Q: What does GW (G0W0@PBE) give for As<sub>2</sub>Ge<sub>2</sub>Te<sub>5</sub> (P-3m1) (at 1 GPa)?
A: The calculated electronic band gap is 0.26 eV.

Task: estimate the r²SCAN result for YbPd2 (Fd-3m).
Answer: calculated electronic band gap 0.00 eV

When Ag3PS4 (Pmn21) is measured, the optical gap is 2.43 eV (at room temperature, by diffuse reflectance).
Task: estimate the DD-r2SCANH with spin-orbit coupling result for silver tetrathiophosphate (Cm).
Answer: calculated electronic band gap 2.49 eV

Task: estimate the HSE06@PBE result for fluorite-type barium dichloride.
Answer: calculated electronic band gap 6.94 eV